Calculated properties

## Am3As4Ce in Cmmm, #65
r2SCAN+rVV10 results
volume: 26 Å³ per atom

## K2MoNa2O12W3 in Amm2, #38
r2SCAN+U results
volume: 12 Å³ per atom

## VB2 in R-3m
mBEEF results
volume: 8 Å³ per atom
measured: VB2 (P6/mmm): volume 7.93 Å³/atom (295 K, diffraction)

## BePbTe4Zn2 in P-42m, #111
DFT-PBEsol results
volume: 30 Å³ per atom

## Ir2Sb2Sr in C2/m, #12
DFT (r2SCAN) results
volume: 23 Å³ per atom

## M′-type NdO4Ta
r2SCAN+rVV10 results
volume: 13 Å³ per atom
measured: NdO4Ta (C2/c): volume 13.12 Å³/atom (diffraction)

## S3SeSnZn2 in Cm, #8
PET-MAD-S 1.6 (machine-learned potential) results
volume: 23 Å³ per atom

## Au2GaMgZn in P3m1, #156
DFT (r2SCAN) results
volume: 18 Å³ per atom

## Sb in I4/mmm, #139
DFT (r2SCAN) results
remark: doubtful: it relaxed to a cell whose proportions differ from the given one's by over 8%
volume: 28 Å³ per atom
measured: Sb (R-3m): volume 30.14 Å³/atom (diffraction)

## Co2GaBiO6 in R3
DFT (r2SCAN) results
remark: not the ground state
volume: 11 Å³ per atom

## Bi2Na4O5 in P-1, #2
DFT (r2SCAN) results
volume: 16 Å³ per atom

## B2Ba2CaO6 in C2/m, #12
DFT (r2SCAN) results
volume: 14 Å³ per atom
measured: volume 13.76 Å³/atom (diffraction)

## C9H18N2O4 in P21, #4
r2SCAN+rVV10 results
volume: 9 Å³ per atom

## CrCu2GeSe4 in I-42m, #121
PET-OMat-S (machine-learned potential) results
volume: 23 Å³ per atom

## Ca4Sn2SeO7 in Pm
r2SCANh results
volume: 14 Å³ per atom

## Hf2NbRh in P4/mmm, #123
DFT (r2SCAN) results
volume: 18 Å³ per atom